First-principles data

NiZr2 [#140] | r2SCAN meta-GGA | volume 18 Å³/atom; vs experiment: volume 18.32 Å³/atom (diffraction)
Sb2Se3 [Pnma], sheet, 1 layer | PBE+D3(BJ) | cleavage energy 0.5 J/m2
Be4Zr3Te [#187] | r2SCAN meta-GGA | formation energy -0.4 eV/atom
tetradymite Bi2Te2S, 2D slab, layer number N = 1 | PBE+D3(BJ) | cleavage energy 0.4 J/m2
half-Heusler LiZnAs [F-43m], -1% biaxial strain in the (001) plane | TPSS | energy relative to the unstrained cell 2.594 meV/atom | mean in-plane stress, positive in tension -1.218 GPa
GaBAsSb [R3m], +2.4% biaxial strain in the (0001) plane | r2SCAN meta-GGA | volume 21 Å³/atom
rutile SnO2 [P42/mnm] | r2SCAN meta-GGA | calculated band gap 1.8 eV; vs experiment: band gap 3.5 eV (n-type electrode)
ReC2 [#194] | r2SCAN meta-GGA | formation energy 1.4 eV/atom
SnIr2Mg [#225] | r2SCAN meta-GGA | formation energy -0.4 eV/atom
GaAlSe2 [P-3m1] | HSE06+D3 | net magnetic moment 0.0 μB/atom
AcH3 [#176] | r2SCAN meta-GGA | volume 18 Å³/atom
H|Si2|CH3 at +2% strain with 12×10¹² holes per cm² | Quantum ESPRESSO (PBE, charged gate) | gate voltage -1.33 V | capacitance-equivalent thickness 1.72 nm
ZnSr9O10 [#12], without spin polarization | r2SCAN+U | formation energy -2.9 eV/atom
rock-salt TiC, biaxially strained by +0.8% in the (110) plane | GFN1-xTB (tight binding) | lowest optical phonon at the zone centre (negative if imaginary) 356.0 cm⁻¹
Cs4SiSe4 [I-42m] | DFT (PBE) | density 2.82 g/cm³ | cohesive energy 3.05 eV/atom
InAl2P3 [Imm2] | PET-OMAD-S+D3(BJ) (machine-learned potential) | mean lattice thermal conductivity at 300 K 26.66 W/(m K) | mean lattice thermal conductivity at 300 K with a single isotope of each element 26.71 W/(m K)